Computed values

tetragonal Fe3Co2 (I4/mmm) / r²SCAN / spectral position of the reflectivity minimum: 480 nm / R at the reflectance dip: 49 %
Ti2VFe3 (P4/mmm) / r2SCAN + SOC / orbital magnetic moment of vanadium with spins along c: -0.025 Bohr magnetons / orbital moment per V atom (M ∥ a): -0.026 Bohr magnetons
orthorhombic BeAsH (Pmc2_1) / r²SCAN / average volume of beryllium atoms by Bader partitioning: 2.3 Å^3 / average volume of arsenic atoms by Bader partitioning: 27.3 Å^3 / average volume of hydrogen atoms by Bader partitioning: 9.3 Å^3
orthorhombic VCrB4 (Immm) / r²SCAN / ρλ product along the least favorable axis: 15.0 ×10⁻¹⁶ Ω m²
monoclinic MgCo2Mn4O12 (C2) / r2SCAN+U+rVV10 / ΔE_hull: 87 meV atom⁻¹ / theoretical density: 4.71 g/cm3
monoclinic Y5As4Te (C2/m) / r2SCAN+rVV10 / width of the hyperbolic region: 0.00 eV / average interband contribution to Im(ε) in the 800–2500 nm range: 0.68
baddeleyite-type HfO2, La_Hf-Sn_Hf / PBE0 / (1-/0) defect level above the top of the valence band: 1.35 eV / (3-/1-) defect level above the top of the valence band: 5.11 eV
monoclinic Ca2PtGa3 (Cm) / r²SCAN / shear modulus of elasticity: 36.2 GPa / Young's modulus: 92.1 GPa / Poisson's ratio ν: 0.27 / theoretical density: 6.52 g/cm3 / K: 66.6 GPa / universal elastic anisotropy (A_U): 0.50
monoclinic Zn6Ga5 (C2/m) / r²SCAN / distance between the nearest zinc and gallium atoms: 2.55 Å
CoMnO3 (R-3), at 300 K / r2SCAN+U / phonon thermal conductivity: 18 W m-1 K-1 / isotopically pure κ_ph: 18 W m-1 K-1 / phonon thermal conductivity for a grain size of 100 nm: 10 W m-1 K-1 / thermal diffusivity of the lattice: 5.9 mm²/s / ρc_v: 3.13 MJ/(m³ K) / mode-heat-capacity-weighted average anharmonic linewidth as a percentage of frequency: 1.0
rhombohedral InSnSb2 (R-3m) / HISS / lowest optical-branch frequency at the BZ center (negative for an imaginary mode): 79.98 cm-1
amorphous Hf84Al9Zr7 oxide / r2SCAN+rVV10 (remark: a learned potential made the glass) / density (d): 8.852 g/cm3 / Young's modulus: 151.201 GPa / average coordination number of the cations: 6.302 / average bond length: 2.087 Å / formation energy E_f: -3.683 eV per atom
triclinic RbAg2IrCl8 (P-1) / HSE / maximum absolute site-projected moment within Ir spheres: 0.53 Bohr magnetons / maximum absolute site-projected moment within Cl spheres: 0.23 Bohr magnetons / maximum absolute site-projected moment within Ag spheres: 0.21 Bohr magnetons
LiNbSeS (P-3m1) / r2SCAN shifted to the HSE06 gap / computed E_onset − E_g: 0.79 eV / direct optical absorption onset E_onset at 10 μm⁻¹: 1.83 eV / α_direct at λ = 589 nm: 22 per μm / ideal solar cell efficiency η (thickness L = 0.5 μm, direct absorption): 12.7 %
AgAlS1.5Te0.5 (I-42d), random solid solution / r2SCAN+rVV10 / volume per atom: 23.0 Å3/atom
Cs4AgI2Cl (P2/m) / r2SCAN+rVV10 / distance between the nearest cesium and chlorine atoms: 3.55 Å / distance between the nearest cesium and silver atoms: 3.67 Å / distance between the nearest cesium and iodine atoms: 3.76 Å
K3PmTm2O6 (C2/m) / r²SCAN / m_e*: 0.71 m_e
tetragonal SrCa2BN3 (P4/mmm) / r2SCAN + SOC (remark: The undoped crystal's own electrons and holes change the coefficient by 10 μV/K or more up to 10¹⁹ per cm³ at 600 K and up to 10¹⁹ at 900 K, and the second set's often at heavier doping and lower temperature too. Those values, of which some even have their sign reversed, hang on the gap, and on giving electrons and holes the same relaxation time. r2SCAN usually makes a gap too narrow. HSE06 gives these bands a gap of 0.87 eV) / thermopower S (undoped, T = 300 K): -244 uV/K / thermopower S (undoped, T = 600 K): -118 uV/K / thermopower S (undoped, T = 900 K): -76 uV/K
triclinic C20H18CdN2O10 (P-1) / r2SCAN+rVV10 / distance between the nearest hydrogen and oxygen atoms: 0.99 Å / distance between the nearest nitrogen and hydrogen atoms: 1.05 Å / distance between the nearest hydrogen and carbon atoms: 1.08 Å / distance between the nearest carbon and oxygen atoms: 1.24 Å / nearest-neighbour spacing d(C–C): 1.37 Å / distance between the nearest cadmium and oxygen atoms: 2.26 Å
Ca4GeP4 (P42/nmc), holes / HSE06 + SOC / largest ratio of power factor to scattering time at room temperature: 9.2 ×10¹⁰ W/(m K² s) / largest ratio of power factor to scattering time at 600 K: 25 ×10¹⁰ W/(m K² s) / largest ratio of power factor to scattering time at 900 K: 39 ×10¹⁰ W/(m K² s)
tetragonal Y3TiPd12 (P4/mmm) / r²SCAN / V_zz(Ti): -0.64 ×10²¹ V/m² / (V_xx − V_yy)/V_zz at the Ti site: 0.00 / magnitude of C_Q(Ti): 3.85 MHz / highest ν_NQR(Ti): 0.824 MHz
tetragonal Cu2Co2PtNi (P4/mmm) / HLE17 / mean density of states in a window of roughly ±0.2 eV centred on E_F: 0.611 states/eV per atom / electron spin polarization in an energy window around E_F: -42.84 % / max. atomic spin moment m_s: 1.879 Bohr magnetons
monoclinic NiTi4O4(PO4)4 (P2_1/c) / r2SCAN+U / electron effective mass along [100]: 12 m_e / m_e* along b: 24 m_e
ZB GaAs, Te_As-Va_Ga / HSE (remark: v_Ga can rearrange into a lower defect) / association energy ((Te_As–Va_Ga)^{0} from Te_As^{1+} + Va_Ga^{1-}, isolated defects minus complex): 0.98 eV / association energy ((Te_As–Va_Ga)^{1-} from Te_As^{1+} + Va_Ga^{2-}, isolated defects minus complex): 1.20 eV / association energy ((Te_As–Va_Ga)^{2-} from Te_As^{1+} + Va_Ga^{3-}, isolated defects minus complex): 1.43 eV
K4TlF5 (Immm) / r²SCAN / hole mass along the b-axis: 0.46 m_e / hole effective mass along a: 1.8 m_e
alpha-TeI (P-1) / HSE / computed direct band gap: 1.43 eV / computed band gap with SOC: 1.38 eV / computed direct gap E_g,dir with spin-orbit coupling included: 1.41 eV [expt.: band gap = 1.1 eV (300 K, thermal activation), optical gap = 1.0 eV (α, powder, diffuse reflectance)]
CdO (P63/m) / r2SCAN + SOC / hole-band spin splitting: 0.00 meV / spin-splitting parameter α of the valence band: 0.00 eV Å / SOC-induced conduction-band spin splitting: 0.00 meV / CB spin-splitting coefficient α: 0.00 eV Å
monoclinic WSnSSe3 (Cm) / rev-vdW-DF2 / mean density of states in a window of roughly ±0.2 eV centred on E_F: 0.313 states/eV per atom
tetragonal Ba2RhPt3In4 (P-4m2) / r²SCAN / magnetization M: 0.03 Bohr magnetons per atom
Sn (101) on Hf3AlN (010) / r2SCAN+rVV10 / work of separation (WoS): 3.25 J m⁻² / d_min (film–substrate): 2.96 Å / work function of the film minus that of the substrate: -0.241 eV
orthorhombic Ir6Zn5Sn (Immm) / r²SCAN / σ_abs/V for a small spherical nanoparticle in water at λ = 400–700 nm: 18 μm²/μm³ / σ_abs/V for a small spherical nanoparticle in water at λ = 700–1350 nm: 8.7 μm²/μm³
orthorhombic SrCaZnSbP (Cmc2_1) / HSE06 + SOC / undoped electrical conductivity over relaxation time at room temperature: 1.4e-05 ×10¹⁸ per Ω m s / undoped electrical conductivity over relaxation time at 600 K: 0.013 ×10¹⁸ per Ω m s / undoped electrical conductivity over relaxation time at 900 K: 0.16 ×10¹⁸ per Ω m s